First-principles data

In experiments on BaAg2S2 (P-3m1), a = 4.386, c = 7.194 Å (X-ray diffraction).
Q: What does r2SCAN give for BaAg2S2 [P-3m1]?
A: The lattice constant a is 4.385 Å, the lattice constant c is 7.241 Å, the density is 5.746 g/cm³, the mean distance to the nearest neighbour is 2.758 Å and the mean distance from Ba to its 6 nearest neighbours is 3.138 Å.

Task: estimate the PET-OMat-S (machine-learned potential) result for NaYCo4O8 [F-43m] (remark: without LO-TO splitting).
Answer: top optical phonon 731 cm⁻¹